Computed values

a Pourbaix diagram (r2SCAN, with tabulated energies of ions and oxides) gives Pd3Au3Zn2Al4 in P4/mmm (pH: 7) a driving force to decompose in water at pH 7 and −0.8 V of 0.430 eV per atom and a share of its atoms other than O and H that dissolve or leave as gas at pH 7 and −0.8 V of 0.00 %.